The element lutetium has an electron affinity of 0.24 eV.

Hafnium has an electron affinity of 0.18 eV.

The electron affinity of the tantalum atom is 0.33 eV.

The electron affinity of tungsten is 0.82 eV.

Rhenium has an electron affinity of 0.060 eV.

In the gas phase, osmium has an electron affinity of 1.08 eV as a free atom.